Simulation summary

## MgAu5Bi [P4/mmm]
r2SCAN results
avg. Im ε_inter for λ from 800 to 2500 nm: 60

## YScGe2O7 [C2]
r2SCAN results
ion-clamped dielectric constant: 3.47
lattice contribution to the static dielectric constant: 7.67
refractive index n: 1.86
optical birefringence: 0.046
reflectance R (hν < Eg): 0.091
electronic polarizability: 15.5 Å³ per formula unit

## RaSm2Mn2O7 [I4/mmm]
HSE06 results
remark: 4f levels left out
calculated E_gap: 0.0 eV

## Cr4AlSiC2 [P-6m2]
r2SCAN results
E_form: -0.1 eV atom⁻¹

## simple cubic Sn, ISPIN = 1
r2SCAN+rVV10 results
E_form: 0.1 eV atom⁻¹
experimental value: Sn (grey, Fd-3m): formation enthalpy -2.1 kJ/mol (relative to white Sn)

## MnRh4Zn3 [Pmmm]
r2SCAN results
E_form: -0.4 eV atom⁻¹

## Ag2ZnSiTe4 (102) [I-42m]
r2SCAN+rVV10 results
remark: about 0.6 eV less on a face of like energy
surface χ (semilocal DFT): 4.33 eV
surface ionisation potential from a semi-local functional: 4.96 eV

## ordered Y2BiSb0.5As0.5 [P2/m]
r2SCAN+rVV10 results
PDOS(EF) of yttrium 4d orbitals per eV per atom of Y: 0.14
PDOS(EF) of bismuth 6s orbitals per eV per atom of Bi: 0.00
PDOS(EF) of bismuth 6p orbitals per eV per atom of Bi: 0.11
PDOS(EF) of antimony 5s orbitals per eV per atom of Sb: 0.001
PDOS(EF) of antimony 5p orbitals per eV per atom of Sb: 0.075
PDOS(EF) of arsenic 4s orbitals per eV per atom of As: 0.00

## AgCd2AlS4 [I-42m]
r2SCAN shifted to the HSE06 gap results
calculated absorption onset energy minus bandgap: 0.14 eV
photon energy hν at the 10 per micron onset of direct absorption: 4.03 eV
α_direct at λ = 589 nm: 0.00 per μm
photovoltaic efficiency limit of a 0.5 μm film from direct optical transitions: 10.0 %

## LiSbTe2 (10-17) [R-3m]
r2SCAN+rVV10 results
surface energy σ: 0.4 J m-2

## SrZn2O3 [Immm], (001) in-plane biaxial strain of -4.5%
MS1 results
cell volume per atom: 12 Å^3/atom

## SrCd2Ge2 [I4/mmm], Sb substituting for Ge, 1 in 10
r2SCAN results
mean density of states in a window of roughly ±0.4 eV centred on EF: 0.348 states/eV per atom

## Sc2HfN3 [Immm]
PBEsol results
lowest zone-center optical phonon frequency (negative if imaginary): 186.9 cm⁻¹

## pyrophanite (MnTiO3) [R-3]
LAK results
spin magnetic moment of Mn: 4.12 μB
experimental value: ordered moment 4.529 μB (for Mn, 5 K, neutron powder diffraction)

## Heusler MgNi2In
r2SCAN results
ħω_max: 36 meV

## MgSc2GeO6 [P-3m1], +0.8% biaxial strain in the (0001) plane
SevenNet-l3i5 (machine-learned potential) results
strain energy per atom: 1.085 meV per atom
average in-plane stress (σxx + σyy)/2 (tensile > 0): 1.707 GPa

## olivine-type MgAl2S4, H_i defect
r2SCAN with HSE06 band edges results
(+1/-1) level relative to the valence band maximum: 2.34 eV
(+1/-1) level's depth below the conduction band minimum: 1.72 eV

## perovskite KTaO3, initial space group P4mm
PBEsol results
GH: 128.9 GPa
VRH-averaged elastic modulus E: 319.5 GPa
C11: 456.0 GPa
C12: 78.13 GPa
C44: 99.41 GPa
experimental value: shear modulus 124 GPa, Young's modulus 316 GPa, C11 434.4 GPa (cubic perovskite, single crystal, Brillouin scattering), C12 103 GPa (cubic, single crystal, 298 K), C44 109 GPa (at room temperature)

## Ni4Nb2O9 [Pbcn]
r2SCAN+U results
one-dimensional rms displacement of Ni atoms at 298 K: 0.067 angstrom
one-dimensional rms displacement of Nb atoms at 298 K: 0.058 angstrom
one-dimensional rms displacement of O atoms at 298 K: 0.074 angstrom

## FeRh2In [P4/mmm], ε_[100] = -1.5%, uniaxial
r2SCAN results
mean density of states in a window of roughly ±0.2 eV centred on EF: 0.507 states/eV per atom
Fermi velocity averaged over the Fermi surface: 3.727 10⁵ m/s
spin polarisation near the Fermi level: -36.13 %
maximum local spin moment: 3.477 μB
strain energy per atom: -0.319 meV per atom
tension-positive uniaxial stress: -0.718 GPa

## Al2O3 glass, S_Al defect, site-to-site average
HSE06 results
remark: this method failed its lab check; a learned potential made the glass
(+3/+2) level relative to the valence band maximum: 2.54 eV
(+3/+2) level's depth below the conduction band minimum: 2.93 eV
(+2/+1) level relative to the valence band maximum: 0.49 eV
(+2/+1) level's depth below the conduction band minimum: 4.97 eV
(+1/0) level relative to the valence band maximum: 3.54 eV
donor ionization energy (+1/0): 1.92 eV

## PdNi2In [I-4m2]
r2SCAN+rVV10 results
mean density of states in a window of roughly ±0.2 eV centred on EF: 1.229 states/eV per atom
Fermi velocity averaged over the Fermi surface: 2.179 10⁵ m/s

## ordered GeSe0.25Te0.75 [Pmc2_1], (001) in-plane biaxial strain of +1.5%
r2SCAN+rVV10 results
calculated smallest direct gap: 0.678 eV

## SrYbAsI [R3m]
r2SCAN+rVV10 results
cell volume per atom: 32 Å^3/atom